{"compound": "gamma-TiAl", "space_group": "P4/mmm", "method": "HSE06", "electronic density of states near the Fermi level (within about 0.2 eV) [states/eV per atom]": 0.552, "average electron speed at the Fermi level [10⁵ m/s]": 5.437}
{"compound": "RbKMnBr4", "space_group": "P2_1/m", "method": "r2SCAN+U+rVV10", "E_hull [meV/atom]": 28, "crystal density [g/cm^3]": 3.43}
{"compound": "amorphous Zr70Ti30 oxide", "method": "r2SCAN with HSE06's shift", "remark": "a learned potential made the glass", "calculated band gap energy by the Tauc method [eV]": 4.361, "refractive index (633 nm)": 2.269}
{"compound": "Hf4AgIn", "space_group": "Cmmm", "method": "r²SCAN", "lightness in the CIE L*a*b* color space": 77, "redness (a*)": 4, "yellowness (b*)": 0.00, "CIE 1976 a,b chroma": 4}
{"compound": "BiVO(PO4)", "space_group": "P-1", "method": "r2SCAN+U", "avg. Bader charge (Bi) [e]": 1.96, "avg. Bader charge (V) [e]": 1.59, "avg. Bader charge (P) [e]": 3.87, "avg. Bader charge (O) [e]": -1.48}
{"compound": "Tl2H2Te", "space_group": "R-3m", "method": "r2SCAN+rVV10", "average volume of thallium atoms by Bader partitioning [Å^3]": 31.6, "average volume of hydrogen atoms by Bader partitioning [Å^3]": 7.2, "average volume of tellurium atoms by Bader partitioning [Å^3]": 42.8}
{"compound": "half-Heusler MgPdSb", "method": "r²SCAN", "ZPE-induced relative change in equilibrium volume [% of volume]": 0.48, "volume V at T = 300 K [A^3/atom]": 21.06, "mass density at 300 K [g/cm^3]": 6.63, "bulk modulus without zero-point or thermal effects [GPa]": 90, "B(0 K) [GPa]": 88, "B(300 K) [GPa]": 85}
{"compound": "Ba2Cu3O4I2", "space_group": "I4/mmm", "method": "HSE06", "highest Cu on-site moment magnitude within atom-centered spheres [Bohr magnetons]": 0.72}
{"compound": "Zr2Ni3AgAl2", "space_group": "P3m1", "method": "r²SCAN", "interband ε2 averaged over 800–2500 nm": 26}
{"compound": "LiSrC3O3N3", "space_group": "C2/c", "method": "HSE06", "calculated electronic band gap [eV]": 5.7}
{"compound": "TaRh2Al", "space_group": "P4/mmm", "system": "-1% axial strain in the [110] direction", "method": "LAK", "electronic density of states near the Fermi level (within about 0.2 eV) [states/eV per atom]": 0.451, "average electron speed at the Fermi level [10⁵ m/s]": 6.478}
{"compound": "ZrNiGa(10-10) surface", "space_group": "P-62m", "system": "thickness t = 11.8 Å", "method": "PET-MAD-S 1.6 (machine-learned potential)", "surface energy γ [J/m²]": 2.3}
{"compound": "MoCr3", "space_group": "Cmcm", "method": "r²SCAN", "largest site-resolved magnetic moment [Bohr magnetons]": 2.61, "magnetization [T]": 0.02, "abs(P(EF)) [%]": 5, "E(lowest non-FM order) − E(FM) [meV per magnetic atom]": -217}
{"compound": "TaV3Si2C2", "space_group": "P3m1", "method": "PBEsol", "calculated electronic band gap [eV]": 0.0}
{"compound": "Si2N2O", "space_group": "Cmc21", "system": "O on N's site next to O on N's site", "method": "HSE06", "binding energy for EF at the VBM (isolated defects minus complex) [eV]": -0.86}
{"compound": "La3Pd2Sn2", "space_group": "Pbcm", "method": "r²SCAN", "DOS(EF) [per eV per atom]": 0.47}
{"compound": "KAmS2", "space_group": "R-3m", "method": "r2SCAN+rVV10", "S NQCC (absolute value) [MHz]": 1.86, "highest pure quadrupole resonance frequency of sulfur [MHz]": 0.928}
{"compound": "Sb2S3", "space_group": "P21/m", "method": "r2SCAN+rVV10", "V/N [A^3/atom]": 25, "expt.": "Sb2S3 (Pnma): volume = 24.25 Å³/atom (diffraction)"}
{"compound": "V2CuSb3", "space_group": "P-4m2", "method": "r²SCAN", "magnitude of the V spin magnetic moment with spin-orbit coupling [Bohr magnetons]": 1.16, "net spin magnetisation including spin-orbit coupling [μB per formula unit]": 2.16}
{"compound": "YAgMgF6", "space_group": "P4_2nm", "method": "r²SCAN", "E_hull [meV/atom]": 92, "atomization energy per atom [eV per atom]": 5.00, "crystal density [g/cm^3]": 4.24}
{"compound": "Sr3Al2Ge2", "space_group": "Immm", "method": "r2SCAN with spin–orbit coupling", "remark": "The undoped crystal's own electrons and holes change the coefficient by 10 μV/K or more up to 10²¹ per cm³ at 300 K, up to 10²¹ at 600 K and up to 10²¹ at 900 K, and the second set's often at heavier doping and lower temperature too. Those values, of which some even have their sign reversed, hang on the overlap, and on giving electrons and holes the same relaxation time. r2SCAN can close a real gap. HSE06 gives these bands no gap", "intrinsic c-axis thermopower at 600 K [μV/K]": -22, "intrinsic c-axis thermopower at 900 K [μV/K]": -39}
{"compound": "Cu3Sb2", "space_group": "Pnma", "method": "PBEsol", "net magnetic moment μ [μ_B/atom]": 0.0}
{"compound": "NaHgAs", "space_group": "Fddd", "method": "r2SCAN+rVV10", "EFG tensor eigenvalue Vzz for Na [×10²¹ V/m²]": -0.90, "Na-site field-gradient asymmetry parameter": 0.29, "Na NQCC (absolute value) [MHz]": 2.26, "highest pure quadrupole resonance frequency of sodium [MHz]": 1.15, "EFG tensor eigenvalue Vzz for As [×10²¹ V/m²]": -20.0, "As-site field-gradient asymmetry parameter": 0.59}
{"compound": "Zr4IrCu", "space_group": "Cmmm", "method": "MACE-MPA-0 (machine-learned potential)", "wavenumber of the lowest-lying optical phonon at the Brillouin zone centre (negative if imaginary) [cm⁻¹]": 54.21}
{"compound": "zinc dioxide", "space_group": "P4_2/mnm", "method": "r²SCAN", "ΔE (vs. Pa-3 phase) [meV/atom]": 587.7}
{"compound": "Pd8PtTe6", "space_group": "Cm", "system": "pair in the close arrangement", "method": "r²SCAN", "minimum distance between the two platinum atoms [Å]": 2.844}
{"compound": "C18H24F12N8NiP2", "space_group": "P-1", "method": "r2SCAN with spin–orbit coupling", "spin splitting ΔEVB [meV]": 0.00, "valence-band spin-splitting coefficient α [eV Å]": 0.00, "spin-splitting energy ΔE (CB) [meV]": 0.00, "spin-splitting coefficient α for conduction electrons [eV Å]": 0.00}
{"compound": "Ti3SiC", "space_group": "Cmcm", "method": "r²SCAN", "per-atom electron population of the occupied Ti(3d) states": 2.9, "centroid of the occupied Ti 3d PDOS (EF = 0) [eV]": -2.01, "per-atom electron population of the occupied Si(3p) states": 3.2, "centroid of the occupied Si 3p PDOS (EF = 0) [eV]": -2.99, "per-atom electron population of the occupied C(2p) states": 3.4, "centroid of the occupied C 2p PDOS (EF = 0) [eV]": -3.43}
{"compound": "La6RhSe3S2", "space_group": "C2/m", "method": "r2SCAN+rVV10", "elastic constant C11 [GPa]": 123, "elastic constant C12 [GPa]": 42.7, "elastic constant C13 [GPa]": 49.6, "elastic constant C22 [GPa]": 124, "elastic constant C23 [GPa]": 69.1, "elastic constant C33 [GPa]": 113}
{"compound": "PdTi2S4", "space_group": "Fd-3m", "method": "r²SCAN", "avg. Bader charge (Pd) [e]": 0.30, "avg. Bader charge (Ti) [e]": 1.80, "avg. Bader charge (S) [e]": -0.98}
{"compound": "CuAlSnSe4", "space_group": "I-4", "system": "Ga on the Sn site, optimal growth conditions for forming the defect", "method": "r2SCAN+rVV10 with HSE06 band edges", "E_form at the VBM (q = 0) [eV]": 0.78, "E_form at the VBM (q = -1) [eV]": 0.85}
{"compound": "ordered Mg0.25Hg0.5Zn0.25Te", "space_group": "P3m1", "system": "+3.38% [11-20]/[0001] shear strain", "method": "r²SCAN", "wavenumber of the lowest-lying optical phonon at the Brillouin zone centre (negative if imaginary) [cm⁻¹]": 17.75}